Simulation summary

Formula & Space group & System & Method & Remark & Result & measured \\
\hline
LaRh2GeBi & P4/nmm & - & DFT (r2SCAN) & metallic, and in good metals electrons carry most of the heat & bulk over shear modulus 3.25; longitudinal sound speed 4.11 km/s; transverse sound speed 1.92 km/s; mean sound speed 2.16 km/s; Debye temperature 233 K; minimum lattice thermal conductivity 0.58 W/(m K) & - \\
orthorhombic Ca₂Ni₂GaC & Immm & - & DFT (r2SCAN) & - & interband ε2 (3 eV) 8.2; interband ε2 (5 eV) 4.1 & - \\
orthorhombic Sm₃Ru & Pnma & (010) facet, terminated by Sm over SmRu & DFT (r2SCAN) & - & work function 2.63 eV & - \\
SrMgGaGe2 & I-4m2 & neutral Mg-on-Ga antisite, 25-atom cell, from the pure elements & DFT-PBEsol & - & formation energy -0.15 eV & - \\
insoluble anhydrite (calcium sulfate) & - & - & a hybrid's calculation of manganese's light (HSE06 ΔSCF on r2SCAN+U's structure, scaled to measurement) & - & energy of Mn²⁺'s emission 2.56 eV & - \\
Ti3Ni2Al & P4/mmm & - & DFT-PBEsol & - & lowest optical phonon at the zone centre (negative if imaginary) 105.8 cm⁻¹ & - \\
tetragonal La₂Zn₃Ga₄Al & P4̄m2 & - & DFT (r2SCAN) & - & unscreened plasma energy of free electrons 3.99 eV; least unscreened plasma energy over polarisations 2.56 eV; lowest plasmon 13.45 eV; sunlight absorbed by an opaque piece 40 %; daylight through a 10 nm film 17 %; width of hyperbolic range 0.00 eV & - \\
cubic Fr₂Te & Fm3̄m & - & r2SCAN+rVV10 & - & theoretical band gap 1.61 eV & - \\
orthorhombic Fr₂NaAlP₂ & Ibam & - & hybrid DFT (HSE06) & - & theoretical least direct gap 2.14 eV; theoretical band gap with spin-orbit coupling 1.91 eV; theoretical least direct gap with spin-orbit coupling 2.08 eV & - \\
triclinic Rb₂HgPu₃O₁₂ & P1̄ & - & r2SCAN+U & - & nearest neighbours (Pu–O) 1.77 Å; nearest neighbours (Hg–O) 2.01 Å; nearest neighbours (Rb–O) 2.87 Å & - \\
orthorhombic lanthanum gallate & - & vacancy on the gallium sublattice & hybrid DFT (HSE06) & further charges may be stable & transition level above valence band (+3/+2) 0.46 eV; transition level below conduction band (+3/+2) 4.96 eV; transition level above valence band (+2/+1) 0.63 eV; transition level below conduction band (+2/+1) 4.79 eV; transition level above valence band (+1/-3) 1.30 eV; transition level below conduction band (+1/-3) 4.11 eV & - \\
monoclinic LaPdAlGa & C2/m & 2:2 superlattice & PET-MAD-S 1.6 (machine-learned potential) & - & volume 21.6 Å³ per atom & - \\
alpha-SnSe & Pnma & - & r2SCAN+rVV10, corrected for spin-orbit coupling & - & formation energy -0.47 eV per atom & formation enthalpy = -88.7 kJ/mol (298.15 K) \\
Heusler MnCo₂Ge & - & - & RPA@PBEsol & doubtful: it includes the strain energy of another functional's geometry & formation energy -0.24 eV per atom & formation enthalpy = -127 kJ/mol (at 298 K, by direct synthesis calorimetry) \\
beta-strontium orthosilicate & P2₁/c & chlorine substitutional on oxygen, 4e site at (0.29, 0.0, 0.57), most favorable growth conditions for the defect & r2SCAN with HSE06 band edges & - & formation energy with Fermi level at valence band top (charge +1) -1.26 eV; formation energy with Fermi level at valence band top (charge -1) 9.37 eV & - \\
hexagonal ordered Sr₀.₂₅Ca₀.₇₅Se & P6₃mc & - & r2SCAN+rVV10 & - & volume 27.0 Å³ per atom & - \\